Computed values

hexagonal LaBr3; revPBE; volume: 34 Å³/atom; vs lab value: volume 30.98 Å³/atom (diffraction)
AlAuAg in Cmcm; r2SCAN meta-GGA; volume: 17 Å³/atom
AgCa2O6I in R3, +3% uniaxial strain along [1-100]; r2SCAN meta-GGA (remark: doubtful: this method may have relaxed the cell to another structure than the given one); volume: 14 Å³/atom
RuCo4Cu3 in Cm; PET-OMat-S (machine-learned potential); volume: 12 Å³/atom
Al2InP2Sb in Cm, -1.2% uniaxial strain along [100]; r2SCAN meta-GGA; volume: 25 Å³/atom
In2FeSe4 in I-4; r²SCAN+rVV10; volume: 27 Å³/atom
Cu4SmLaMg2 in P-6m2, -0.5% uniaxial strain along [0001]; DFT (PBEsol); volume: 20 Å³/atom
CuLa2Si3 in P-6m2; r2SCAN meta-GGA; volume: 21 Å³/atom
SnCrAuTe5 in Pm; r²SCAN+rVV10; volume: 29 Å³/atom
C13H13N3O4 in P21; r²SCAN+rVV10; volume: 9 Å³/atom
Tl3Ba in P63/mmc; r²SCAN+rVV10; volume: 32 Å³/atom
Sr6C32F7 in R3; r2SCAN meta-GGA; volume: 14 Å³/atom
CoCeGe2 in Cmcm; r2SCAN meta-GGA; volume: 19 Å³/atom
Ga2WNb2Ta in P4mm, 2 + 2 superlattice; r2SCAN meta-GGA; volume: 17 Å³/atom
Y3CoZn in P-1; r2SCAN meta-GGA; volume: 24 Å³/atom
SrB4O7 in Pmn21; r²SCAN+D3; volume: 8 Å³/atom; vs lab value: volume 8.37 Å³/atom (diffraction)
GaInCu2O4 in P-3m1; r2SCAN meta-GGA; volume: 12 Å³/atom
IrHf3C in Cmcm; r2SCAN meta-GGA; volume: 17 Å³/atom
gamma-nitrogen (N), at 1 GPa; r²SCAN+D3(BJ) (remark: doubtful: two programs disagree under rVV10); volume: 18 Å³/atom
Al2GaSc3N6 in P-3m1; r2SCAN meta-GGA; volume: 10 Å³/atom
Zn7Au4Cu in P-1; r2SCAN meta-GGA; volume: 15 Å³/atom
AlNaO2 in P63/mmc; r2SCAN meta-GGA; volume: 9 Å³/atom
SrTm2O4 in Cmcm; r2SCAN meta-GGA; volume: 14 Å³/atom; vs lab value: SrTm2O4 (Pnma): volume 14.26 Å³/atom (diffraction)
Ni5Ta in Cmmm; PET-OMat-S (machine-learned potential); volume: 12 Å³/atom